- orthorhombic perovskite bismuth indate in Pna2$_1$, +1.2% (001) biaxial strain: DFT (PBEsol) static ε$_r$ 40.6; vs measured: BiInO3 (Pnma): static permittivity 45 (film, impedance analyser)
- CHF$_2$KO$_4$S$_2$ in P2$_1$/c: r²SCAN and r²SCAN+rVV10 static ε$_r$ 4.5
- GaSiPS in P3m1: r²SCAN and r²SCAN+rVV10 static ε$_r$ 8.6
- cesium hydrosulfide in P2$_1$/m: DFT (r2SCAN) static ε$_r$ 6.5
- ordered Cs$_{1.5}$Rb$_{0.5}$LiP in Pm, [100] axis strained uniaxially by -1.5%: DFT (PBEsol) (remark: doubtful) static ε$_r$ 15.2
- Zr$_2$N$_2$O in I4/mmm: DFT (r2SCAN) static ε$_r$ 14.1
- layered antiperovskite Li$_7$O$_2$Br$_3$: r²SCAN+D4 static ε$_r$ 11.8
- barium hexafluoroantimonate in P-1: r²SCAN and r²SCAN+rVV10 static ε$_r$ 5.8
- MoNb$_2$O$_6$ in P2/c: r²SCAN+U and PBEsol+U static ε$_r$ 33.2
- Na2W2O7 in Cmce: PBE+U static ε$_r$ 9.2; vs measured: static permittivity 8.1 (ceramic, microwave frequency)
- MgLa2HfO6 in C2/m: DFT (PBEsol) static ε$_r$ 37.8
- BaAu2S2 in I41/amd: r²SCAN and r²SCAN+rVV10 static ε$_r$ 13.1
- Ba2HfPdO6 in Fm-3m: DFT (PBEsol) (remark: doubtful) static ε$_r$ 22.6
- PtBa$_2$F$_6$ in Cmce: DFT (r2SCAN) static ε$_r$ 7.2
- hexagonal GaInO$_3$ in P6$_3$/mmc, [11-20] axis strained uniaxially by -1.5%: DFT (PBEsol) static ε$_r$ 12.7
- Pr$_2$SiO$_4$CN$_2$ in P-1: DFT (r2SCAN) static ε$_r$ 11.9